{"formula": "Sr2NiGe2", "sg": "#12", "xc": "r²SCAN", "first-neighbor distance r(Ni–Ge) [Å]": 2.42, "first-neighbor distance r(Sr–Ge) [Å]": 3.12}
{"formula": "TiNi3Al2", "sg": "#123", "xc": "r²SCAN", "largest spin magnetic moment in an atom-centered sphere [μB]": 0.48}
{"formula": "LaNi2AsN", "sg": "#63", "xc": "r²SCAN", "plasma energy ħω_p [eV]": 3.2, "⟨v_F²⟩^(1/2) [×10⁶ m/s]": 0.28, "ħω_ln [meV]": 21, "coupling-weighted RMS phonon energy [meV]": 27, "EPC constant λ × second moment of the phonon energy ⟨ω²⟩ [meV²]": 240, "λ-weighted median phonon energy [meV]": 20}
{"formula": "FrVN2", "sg": "#227", "xc": "DD-PBE0", "calculated largest energy gap near the Fermi level [eV]": 0.941, "calculated energy of the lowest unoccupied state relative to the highest occupied state [eV]": 0.941}
{"formula": "Ag", "sg": "#225", "xc": "PET-MAD-S 1.6 (machine-learned potential)", "volume per atom [Å^3/atom]": 17, "expt.": "volume 16.87 Å³/atom (diffraction)"}
{"formula": "HfZr2Ni4Sb4", "sg": "#121", "xc": "r²SCAN", "magnitude of the Zr quadrupole coupling constant [MHz]": 4.31, "highest Zr NQR frequency [MHz]": 1.29, "EFG V_zz (Ni) [×10²¹ V/m²]": -2.49, "η_Q(Ni)": 0.11, "magnitude of the Ni quadrupole coupling constant [MHz]": 9.75, "highest Ni NQR frequency [MHz]": 4.88}
{"formula": "permingeatite (Cu3SbSe4)", "xc": "r²SCAN", "dν/dP of the highest-wavenumber mode [cm-1/GPa]": 4.6, "mode Grüneisen parameter of the highest-frequency phonon": 1.46, "min. Grüneisen γ (modes ≥ 50 cm-1)": -1.9, "incompressibility [GPa]": 66}
{"formula": "PtS2/MoS2 heterobilayer", "xc": "r2SCAN+rVV10 with HSE06 band edges", "barrier height for electrons going from MoS2 to PtS2 [eV]": -0.099}